1. Al2CrV3C2 (#156), treated as non-magnetic: r2SCAN bulk modulus 190 GPa
2. PtI4 (C2/c): HSE06 computed least direct gap 1.00 eV
3. Ta3Ag (Pm-3m): PBEsol (remark: without LO-TO splitting) highest zone-center phonon 194 cm⁻¹
4. reidite (zirconium(IV) silicate): r2SCAN formation energy -3.4 eV per atom; vs experimental value: ZrSiO4 (I41/amd): formation enthalpy = -2024 kJ/mol (298 K, NIST-JANAF thermochemical tables)